Calculated properties

[optB86b-vdW] Y5Pb3 (space group #193): magnetization M = 0.00 μB per atom
[r²SCAN+U] Cu12Si12O37 (space group #1): magnetization M = 0.00 μB per atom
[r2SCAN] Cs2Pu3O6 (space group #12): magnetization M = 1.27 μB per atom
[r²SCAN+U] RbPuNbO6 (space group #5): magnetization M = 0.22 μB per atom
[r²SCAN+rVV10] Fe2Co3Ge (space group #164), uniaxial strain ∥ [0001]: -1%: magnetization M = 1.82 μB per atom
[HSE06] PtCu2, (001) film, about 11 Å thick, with Ni for the outermost Cu: magnetization M = 0.19 μB per atom
[r2SCAN] ZrNbO4 (space group #109): magnetization M = 0.17 μB per atom
[HSEsol] Cd8Zn7BeTe12Se4 (space group #1): magnetization M = 0.00 μB per atom
[HSE06] ordered FeI2.5Br0.5 (space group #8), cell parameters taken from Ir2I5Br: magnetization M = 1.25 μB per atom
[r2SCAN] Ni2Rh4Cu3 (space group C2/m): magnetization M = 0.61 μB per atom
[r²SCAN+rVV10] K2PdSe2 (space group #12): magnetization M = 0.00 μB per atom
[r2SCAN] Pd7Sn4 (space group #152): magnetization M = 0.00 μB per atom
[r2SCAN] MgMn2Hg2Te5 (space group #44): magnetization M = 1.00 μB per atom
[r²SCAN+rVV10] CsTlNpTe3 (space group #11): magnetization M = 0.00 μB per atom
[r²SCANh] CaAu2O4 (space group I41/a): magnetization M = 0.00 μB per atom
[r2SCAN] SrNbWTe5 (space group #125) (remark: the magnetic order is undecided): magnetization M = 0.02 μB per atom
[r²SCAN+rVV10] K4CaCr3F12 (space group #148): magnetization M = 0.60 μB per atom
[PBEsol+SOC] ilmenite nickel titanium trioxide (space group #148), uniaxial strain ∥ [1-100]: +4.5% (remark: not the ground state): magnetization M = 0.40 μB per atom; vs lab value: unstrained NiTiO3 (R-3): saturation moment per atom 0.446 μB (in a saturating field, 1.5 K, pulsed-field magnetisation)
[r2SCAN] Sc6TeSe3 (space group P21/m): magnetization M = 0.08 μB per atom
[r²SCAN+rVV10] Sr8Pd2N (space group #12): magnetization M = 0.08 μB per atom
[r2SCAN] RhCu2 (space group #189): magnetization M = 0.18 μB per atom
[r²SCAN+U+rVV10] AgMnH2Cl8 (space group #12): magnetization M = 0.00 μB per atom
[r2SCAN] La4AuZn (space group Pnma): magnetization M = 0.08 μB per atom
[HSE06] Mg2RuFeO6 (space group #146), R3 chemical order, 54% hetero-pairs (remark: doubtful): magnetization M = 0.50 μB per atom